We ran PBEsol+DMFT on the (0001) surface of RhCo4 (space group R-3m) (10.1 Å film) and found that its electronic heat capacity coefficient γ is 90.00 mJ/(mol K²).
When GaTi5 (space group Cmmm) is calculated with PBEsol+DMFT, the electronic heat capacity coefficient γ is 24.222 mJ/(mol K²).
When CuPdSe4 (space group P2/m) is calculated with PBEsol+DMFT, the electronic heat capacity coefficient γ is 5.316 mJ/(mol K²).
We ran PBEsol+DMFT on Co5Ge3 (space group Cmmm) (+1.2% biaxial strain in the (010) plane) and found that its electronic heat capacity coefficient γ is 27.008 mJ/(mol K²).
When an isolated sheet of Sn2VS4Se2 (space group C2/m) (2 layers) is calculated with PBEsol+DMFT, the electronic heat capacity coefficient γ is 32.805 mJ/(mol K²).
When CuRh2 (space group I4/mmm) is calculated with PBEsol+DMFT, the electronic heat capacity coefficient γ is 13.428 mJ/(mol K²).
We ran PBEsol+DMFT on Ni3IrV3Si5 (space group R3m) and found that its electronic heat capacity coefficient γ is 31.46 mJ/(mol K²).
When FeMnNbSc (space group P42/mmc) (+4.5% biaxial strain in the (001) plane, other dimensions held) is calculated with PBEsol+DMFT, the electronic heat capacity coefficient γ is 24.220 mJ/(mol K²).
When HfTiP (space group P-62m) is calculated with PBEsol+DMFT, the electronic heat capacity coefficient γ is 5.517 mJ/(mol K²).
When MoTiSi (space group Ima2) is calculated with PBEsol+DMFT, the electronic heat capacity coefficient γ is 4.011 mJ/(mol K²).
We ran PBEsol+DMFT on NiLiH3 (space group Pm-3m) and found that its electronic heat capacity coefficient γ is 1.845 mJ/(mol K²).
We ran PBEsol+DMFT on VTaSi6C8 (space group Pm) and found that its electronic heat capacity coefficient γ is 23.87 mJ/(mol K²).
We ran PBEsol+DMFT on Ta3PdIr2 (space group P4/mmm) and found that its electronic heat capacity coefficient γ is 11.322 mJ/(mol K²).
We ran PBEsol+DMFT on Ti2LaBaO6 (space group P4/mmm) (at 10 GPa) and found that its electronic heat capacity coefficient γ is 10.39 mJ/(mol K²).
We ran PBEsol+DMFT on Mo5AlTi (space group Fmm2) and found that its electronic heat capacity coefficient γ is 13.650 mJ/(mol K²).
We ran PBEsol+DMFT on CoSi (cobalt monosilicide) (space group Pnma) (-0.5% uniaxial strain along [010]) and found that its electronic heat capacity coefficient γ is 4.590 mJ/(mol K²). Experimentally, CoSi (P213) has a Sommerfeld coefficient of 1 mJ/(mol K²) (at a low temperature, from the heat capacity, on a single crystal).